Computed values

At the r2SCAN+U level, triclinic SrPuO2(SeO3)2 (space group P-1, triclinic) shows a V/N of 16.6 Å³/atom.
According to HSE06, Al4NP2As (space group R3m) has a V/N of 18.3 Å³/atom.
At the r²SCAN level, orthorhombic Hf2Sn (space group Cmmm, orthorhombic) (under biaxial strain of +1% in the (100) plane) shows a V/N of 21.7 Å³/atom.
According to r²SCAN, orthorhombic V3WCN2 (space group Imm2, orthorhombic) (under biaxial strain of +1.2% in the (010) plane) has a V/N of 10.2 Å³/atom.
According to r²SCAN, orthorhombic Ta5Mo (space group Cmmm, orthorhombic) (under 16 GPa pressure) has a V/N of 16.5 Å³/atom.
According to r2SCAN+U, monoclinic Cu2AuF6 (space group C2/c, monoclinic) has a V/N of 14.3 Å³/atom.
According to LDA, antiperovskite Li3SeH (under biaxial strain of -0.5% in the (111) plane) has a V/N of 11.2 Å³/atom.
At the revPBE level, orthorhombic Cs2HgSn3S8 (space group P2_12_12_1, orthorhombic) (remark: it relaxed far from the starting structure) shows a V/N of 39.2 Å³/atom. Measurements on it find a volume of 30.25 Å³/atom (293 K, diffraction).
According to r2SCAN+rVV10, Ba3(AsO4)2 (space group R-3m) has a V/N of 15.6 Å³/atom. As measured, Ba3(AsO4)2 (R-3m) has a volume of 15.63 Å³/atom (diffraction).
According to PBEsol, trigonal La3TiAl2O9 (space group P-3m1, trigonal) has a V/N of 11.1 Å³/atom.
According to r2SCAN+rVV10, rhombohedral RhAuBi6 (space group R-3, rhombohedral) has a V/N of 28.0 Å³/atom.
According to r²SCAN, C14 Laves phase HoTc2 has a V/N of 18.1 Å³/atom.
At the LDA level, monoclinic BaSbAsBi (space group Cm, monoclinic) shows a V/N of 32.0 Å³/atom.
At the r2SCAN+rVV10 level, altaite (lead monotelluride) shows a V/N of 34.2 Å³/atom. As measured, PbTe (Fm-3m) has a volume of 29.18 Å³/atom (diffraction).
At the HSE06 level, Cu2Al3 (space group P-3m1) shows a V/N of 14.8 Å³/atom.
At the MACE-MPA-0+D3(BJ) (machine-learned potential) level, tetragonal SrCu2O2 (space group I4_1/amd, tetragonal) shows a V/N of 14.4 Å³/atom.